[HSE06] Mg5ZnGa6 (Immm, orthorhombic), (001)-oriented surface, 12.7 Å film (remark: doubtful): work function = 3.86 eV
[r2SCAN] UReC2 (Pnma, orthorhombic), (001)-oriented surface, top layer C, then U: work function = 4.25 eV
[r2SCAN] PrTi2Al20 (Fd-3m, cubic), (111)-oriented surface, top layer 3 Al, then TiAl3: work function = 4.38 eV
[r2SCAN] MgRhGe2 (Cmcm, orthorhombic), (130)-oriented surface: work function = 4.16 eV
[r2SCAN] MnNb4S8 (P63/mmc, hexagonal), (10-11)-oriented surface, top layer a half-occupied layer of S, then 2 S and 4 Nb: work function = 5.10 eV
[r2SCAN+rVV10] SrPtAs (P63/mmc), (10-12) surface: work function = 3.80 eV
[r2SCAN] Zr5Ge4 (Pnma), (021) surface: work function = 3.85 eV
[r2SCAN] HoNiAl (P-62m), (11-21) surface, ending in NiAl over Ho: work function = 4.06 eV
[r2SCAN] Mn3FeB4 (Pm, monoclinic), (012)-oriented surface, top layer 2 B, then MnFe: work function = 4.90 eV
[r2SCAN] NbO2 (P21/c, monoclinic), (011)-oriented surface: work function = 3.66 eV
[PBEsol] Ba3Ge4 (Immm, orthorhombic), (100)-oriented surface, 8.5 Å film: work function = 2.84 eV
[r2SCAN] Sc8CO3N3 (R-3m, rhombohedral), (10-11)-oriented surface, top layer 4 Sc, then CON2: work function = 4.29 eV
[r2SCAN] EuPd2P2 (I4/mmm), (101) surface, ending in half a plane of Eu over Pd: work function = 2.35 eV
[r2SCAN] Ti3Sb (Pm-3n, cubic), (100)-oriented surface, top layer Ti, then Ti2Sb: work function = 3.11 eV
[r2SCAN+SOC] Y3Te2Se (I4/mmm), (110) surface, 8.9 Å film: work function = 2.59 eV
[r2SCAN] ScGeO (P4/nmm), (102) surface: work function = 3.85 eV
[r2SCAN] WNi3 (P63/mmc, hexagonal), (10-10)-oriented surface, 8.7 Å film: work function = 4.87 eV
[r2SCAN] W3Al (Pm-3n), (100) surface, ending in W2Al over W: work function = 4.79 eV
[r2SCAN] Zr (P63/mmc, hexagonal), (10-12)-oriented surface, top layer Zr, then 2 Zr: work function = 3.96 eV; vs measured: Zr (α, P63/mmc): work function = 4.05 eV
[HSE06] Fe (Fm-3m, cubic), (111)-oriented surface, 5.9 Å film (remark: doubtful: the run may have ended in a false, metastable or unconverged electronic or spin state): work function = 5.02 eV; vs measured: Fe (Im-3m): work function = 4.81 eV ((111) face)
[r2SCAN] Ti4MoCo (Cmmm, orthorhombic), (010)-oriented surface: work function = 3.61 eV
[LDA] Ta2WMn (Pmma, orthorhombic), (001)-oriented surface, 8.8 Å film: work function = 5.10 eV
[r2SCAN+rVV10] NaCdBi (Pnma, orthorhombic), (011)-oriented surface: work function = 3.16 eV
[r2SCAN] BaAu4Zn6 (P-6m2, hexagonal), (11-22)-oriented surface: work function = 3.54 eV
[HSE12s+SOC] Ni5GeAs2, (001) film, about 11 Å thick (on the ordered crystal's own axes), with Sb for the outermost As: work function = 4.96 eV
[r2SCAN] V3S (P42/nbc), (001) surface, ending in 2 V over VS: work function = 3.91 eV
[r2SCAN] Th2Au (I4/mcm, tetragonal), (101)-oriented surface, top layer Th, then Au: work function = 3.20 eV
[r2SCAN] CrFe3Al2 (Cmmm, orthorhombic), (021)-oriented surface, top layer a half-occupied layer of Fe, then Al: work function = 4.22 eV
[r2SCAN] BaMg4Zn (Pmma, orthorhombic), (001)-oriented surface, top layer Ba, then 2 Mg: work function = 2.25 eV
[r2SCAN] LiYbPb (P-6m2), (11-20) surface, 4.8 Å film: work function = 3.30 eV
[r2SCAN] ScMnSi2 (Pbam, orthorhombic), (001)-oriented surface, top layer 2 Si, then Sc2Mn3: work function = 4.80 eV
[r2SCAN] Hf2MnFe3 (R-3m, rhombohedral), (10-11)-oriented surface, top layer MnFe2, then Hf: work function = 4.10 eV